First-principles data

crystal	space group	theory	result	experiment
rock-salt NaBr	Fm-3m	PBE	αV/3 (300 K) 43.68 ppm/°C; Grüneisen constant γ at 300 K 1.743; Cp(300 K) 52.08 J/(mol K); entropy at 298.15 K 88.96 J/(mol K)	linear thermal expansion coefficient = 42 10⁻⁶/K (300 K), Grüneisen parameter = 1.56, heat capacity = 51.4 J/(mol K) (298.15 K, evaluated compilation), standard entropy = 86.82 J/(mol K) (B1, 298 K)
C15 HfW2	Fd-3m	PET-OMAD-S (machine-learned potential)	lowest optical phonon frequency at Γ (imaginary shown as negative) 125.8 cm^-1; αV/3 (300 K) 4.450 ppm/°C; Grüneisen constant γ at 300 K 1.290; Cp(300 K) 72.18 J/(mol K); entropy at 298.15 K 109.08 J/(mol K)	-
rocksalt SrO	-	r²SCAN, quasi-harmonic to first order, at constant pressure, with the electrons' part, if any	CP (r²SCAN, T = 300 K) 45.6 J/(mol K)	heat capacity = 10.8 cal/(mol K) (298 K)
LuPd2Sn	Fm-3m	PBEsol	lowest optical phonon frequency at Γ (imaginary shown as negative) 78.29 cm^-1; αV/3 (300 K) 15.96 ppm/°C; Grüneisen constant γ at 300 K 2.814; Cp(300 K) 102.84 J/(mol K); entropy at 298.15 K 183.88 J/(mol K)	-